Simulation summary

1. orthorhombic LuFeO$_3$ (space group Pnma, #62): SevenNet-0 (machine-learned potential) volume per atom 11.2 A^3/atom [observed: volume 10.94 Å³/atom (diffraction)]
2. rock-salt ScP (space group Fm-3m), holes: r2SCAN + SOC (remark: The undoped crystal's own electrons and holes change the coefficient by 10 μV/K or more up to 10²¹ per cm³ at 300 K, up to 10²¹ at 600 K and up to 10²¹ at 900 K, and the second set's often at heavier doping and lower temperature too. Those values, of which some even have their sign reversed, hang on the overlap, and on giving electrons and holes the same relaxation time. r2SCAN can close a real gap. HSE06 gives these bands no gap) Seebeck coefficient α for a doping density of 1e+18/cm³ at 300 K -4 uV/K, Seebeck coefficient α for a doping density of 1e+19/cm³ at 300 K -4 uV/K, Seebeck coefficient α for a doping density of 1e+20/cm³ at 300 K -4 uV/K, Seebeck coefficient α for a doping density of 1e+21/cm³ at 300 K 0 uV/K
3. SrAgBiSe$_3$ (strontium silver bismuth selenide) (space group P2$_1$/m, #11): r2SCAN+rVV10 and r2SCAN averaged LO-phonon energy E$_{LO}$ 20 meV
4. KSnS$_4$ (potassium tin sulfide) (space group P2$_1$/c, #14): r2SCAN+rVV10 shifted to the HSE06 gap principal refractive index at 589 nm (axis inclined 20° to c) 2.32, n(589 nm) at 41° from the a axis 2.45, index of refraction along b at a wavelength of 589 nm 2.56
5. Li$_2$CrTc$_3$O$_8$ (lithium chromium technetium oxide) (space group R3m, #160): r2SCAN+U E$_{form}$ -1.99 eV per atom
6. Ag$_2$CuCl$_6$ (silver copper chloride) (space group P2$_1$/c, #14): DFT-r2SCAN ⟨μ$_{spin}$(Cu)⟩ including induced moments 1 μ_B
7. Nb$_{12}$AlSn$_3$ intermetallic (space group Pmmm, #47): DFT-r2SCAN shear modulus 39.0 GPa, elastic modulus 109 GPa, lateral contraction ratio ν 0.39, mass density 8.47 g/cm³, incompressibility K 169 GPa, universal anisotropy 0.48
8. Al2AsP (space group I-42d): r2SCAN + SOC S$_a$ (undoped, 900 K) -350 uV/K, intrinsic Seebeck coefficient along the c axis at 900 K -302 uV/K
9. ScHfCoRh (space group F-43m): r2SCAN + SOC Sc orbital magnetic moment (spin quantization axis along a) -0.012 μ_B, Hf orbital magnetic moment (spin quantization axis along a) -0.003 μ_B, Co orbital magnetic moment (spin quantization axis along a) 0.053 μ_B, Rh orbital magnetic moment (spin quantization axis along a) 0.022 μ_B
10. Co$_2$NiInN (cobalt nickel indium nitride) (space group P4/mmm, #123): DFT-r2SCAN mass density 9.03 g/cm³
11. K2Zr(BO3)2 (space group R-3m), at 300 K: DFT-r2SCAN cubic anharmonicity of the forces at classical thermal amplitudes as a percentage of the harmonic term 15, % of heat-carrying phonon scattering from 4ph processes 26, off-diagonal contribution to lattice thermal conductivity in percent 10
12. MgPd$_{14}$Cu intermetallic (space group Amm2, #38): DFT-r2SCAN plasma energy 4.71 eV, v$_F$,rms 3.52 ×10⁵ m/s, product of resistivity and mean free path 9.64 ×10⁻¹⁶ Ω m², lowest plasma frequency ω$_p$ 3.95 eV, plasma frequency along the direction where it is highest 5.23 eV, ρ$_{0λ}$ along the best axis 7.92 ×10⁻¹⁶ Ω m²
13. BaAuAl2 (space group Cmcm): DFT-r2SCAN calculated band-gap energy (incl. SOC) 0.00 eV
14. CaTlSbBr$_5$Cl (space group P1, #1): ωB97X (remark: doubtful: it includes the strain energy of another functional's geometry) mixing enthalpy with respect to P312 CaTlSbCl$_6$ and P312 CaTlSbBr$_6$ -0.493 meV/atom
15. Na$_3$Sr$_3$GaP$_4$ (sodium strontium gallium phosphide) (space group P6$_3$mc, #186): r2SCAN+rVV10 upper bound on the polarization switching barrier 54.9 meV/atom, upper bound to the double-well depth of the polar distortion 54.9 meV/atom, energy difference ΔE (non-polar reference minus polar structure) 54.9 meV/atom
16. Dy$_2$O$_3$ (110) (Ia$\bar{3}$)/C (100) (Fd$\bar{3}$m) heterojunction: r2SCAN+rVV10 with HSE06 band edges (remark: 4f levels left out) barrier height for holes going from Dy$_2$O$_3$ to C -2.24 eV, barrier height for electrons going from C to Dy$_2$O$_3$ -2.06 eV